olivine LiMgO4P was studied in r2SCAN, where its volume per atom equals 10.0 Å3/atom. As measured, it has a volume of 10.05 Å³/atom (diffraction).
Within HSE06+D3, C24H15F6O8NS8 (space group P-1) is found to have a volume per atom of 10.7 Å3/atom.
Within r2SCAN, orthorhombic Co2Hf3In3 (space group No. 63) is found to have a volume per atom of 19.4 Å3/atom.
Within r2SCAN+U, Na2MnO3 (space group C2/m) is found to have a volume per atom of 10.3 Å3/atom.
GeMnP2 chalcopyrite was studied in r2SCAN, where its volume per atom equals 20.6 Å3/atom.
Mg2ZrFeRh4 (space group P4/mmm) was studied in r2SCAN, where its volume per atom equals 15.0 Å3/atom.
tetragonal Ag2B2Pt5Zn (space group No. 127) was studied in r2SCAN, where its volume per atom equals 13.8 Å3/atom.
Within HSE06, triclinic Cs3CuF6 (space group No. 2) (external pressure of 6 GPa) is found to have a volume per atom of 18.3 Å3/atom.
Within r2SCAN+rVV10, trigonal Cs2LuS4Sc (space group No. 164) is found to have a volume per atom of 26.4 Å3/atom.
Within rVV10, rhombohedral NbSSe (space group No. 160) (1:1 superlattice) is found to have a volume per atom of 21.4 Å3/atom.
Within r2SCAN, cubic Fe3Zn (space group No. 225) is found to have a volume per atom of 12.2 Å3/atom.
Within r2SCAN+U, monoclinic Cs2F6LiTi (space group No. 12) is found to have a volume per atom of 17.5 Å3/atom.